Simulation summary

gamma-InSe (R3m) (start: r²SCAN) was studied in GW (G₀W₀@r2SCAN), where its calculated band gap equals 1.4 eV. Experiment gives it a band gap of 1.26 eV (300 K, Photoluminescence).
monoclinic CaGa2I4 (C2/m) was studied in r2SCAN+rVV10, where its volume equals 36 Å³ per atom.
Within LDA, monoclinic ZrO2 is found to have a shear modulus (Hill average) of 93.58 GPa, a Young's modulus (Hill average) of 236.2 GPa, a Poisson's ratio (Hill average) of 0.262, a longitudinal speed of sound in a polycrystal of 6.957 km/s and a transverse speed of sound in a polycrystal of 3.952 km/s. As measured, ZrO2 (P21/c) has a shear modulus of 97 GPa (baddeleyite), a Young's modulus of 240 GPa (monoclinic, ceramic) and a Poisson's ratio of 0.3 (monoclinic, ceramic). As measured, ZrO2 (phase not stated) has a longitudinal speed of sound of 7020 m/s (ceramic, sample density 5.70 g/cm3) and a transverse speed of sound of 3660 m/s (ceramic, sample density 5.70 g/cm3).
Within r²SCAN, tetragonal IrCuAl2 (P4/mmm) (lattice parameters set to NiCuAl2 values) is found to have a density of states within about 0.2 eV of the Fermi level of 0.232 states/eV per atom and a mean Fermi velocity of 7.739 10⁵ m/s.
Within HSE06, triclinic Cd2GeSi3As4 (P1) is found to have a calculated least direct gap of 1.37 eV.
A15 Nb3Ir was studied in PBEsol, where its Poisson's ratio (Hill average) equals 0.304, its longitudinal speed of sound in a polycrystal equals 5.740 km/s, its transverse speed of sound in a polycrystal equals 3.049 km/s and its elastic Debye temperature equals 397.1 K. Measurements on Nb3Ir (Pm-3n) find a Debye temperature of 377 K (A15).
Within r2SCAN, from the optical spectrum, tetragonal CaCu2Ge2 (I4/mmm) is found to have a plasma energy of the free electrons of 5.99 eV.
Within r²SCAN, monoclinic GeSi2O6 (C2) is found to have a density of 3.19 g/cm³, an energy above competing phases of 32 meV/atom and a cohesive energy of 5.95 eV/atom.
monoclinic TiAs2O7 (C2) was studied in r2SCAN+D4, where its density equals 4.10 g/cm³ and its energy above competing phases equals -41 meV/atom.
tetragonal SrBe2N2 (I4/mcm) was studied in PBEsol, where its hole mass (harmonic mean over directions) equals 2.535 m_e.
triclinic NH3OF4 (P1) (non-spin-polarized) was studied in r2SCAN+rVV10, where its calculated least direct gap equals 3.50 eV.
Within r²SCAN, hexagonal GdPtSn (P-62m) is found to have a density of 11.84 g/cm³, a cohesive energy of 5.46 eV/atom and a states at Fermi level of 0.29 per eV per atom.
triclinic Y2Zr3O9 (P1) was studied in r²SCAN, where its energy above competing phases equals 41 meV/atom.
Within PET-OMAD-S (machine-learned potential), 1T-PtTe2 is found to have a lowest optical phonon at the zone centre (negative if imaginary) of 105.3 cm⁻¹.
γ''-NbNi3 (I4/mmm) was studied in PBEsol, where its bulk modulus equals 233 GPa.
tetragonal SbBN2 (P-4m2) (lattice parameters set to AlBN2 values) was studied in HSE06, where its calculated band gap equals 0.0 eV.
BaZrN2 (P4/nmm) was studied in r2SCAN+rVV10, where its density equals 5.89 g/cm³, its energy above competing phases equals -135 meV/atom and its cohesive energy equals 6.05 eV/atom.
cuprite (Cu2O) was studied in SCAN, where its volume equals 13 Å³ per atom. When it is measured, the volume is 12.96 Å³/atom (diffraction).
Within r2SCAN+rVV10, rhombohedral Ga2Se3 (R3m) is found to have a formation energy of -0.6 eV per atom. Experimentally, Ga2Se3 (phase not stated) has a formation enthalpy of -406 kJ/mol, or -0.841 eV/atom (298 K, emf cell).
CoCuAl3 (P3m1) was studied in PBEsol, where its bulk modulus equals 134 GPa.
Within r2SCAN, from the optical spectrum, CdMo6S8 (R-3) is found to have a plasma energy of the free electrons of 1.75 eV.
CaF2 (Fm-3m) was studied in PET-OMat-S (machine-learned potential), where its volume equals 14 Å³ per atom. When it is measured, the volume is 13.59 Å³/atom (298 K, diffraction).
Within PBEsol, orthorhombic VTaN2 (Imm2) is found to have a lowest optical phonon at the zone centre (negative if imaginary) of 286.5 cm⁻¹.
tetragonal NbNi5Ga4 (P4/nmm) was studied in r²SCAN, where its density equals 8.90 g/cm³, its energy above competing phases equals 54 meV/atom, its cohesive energy equals 4.45 eV/atom and its states at Fermi level equals 0.52 per eV per atom.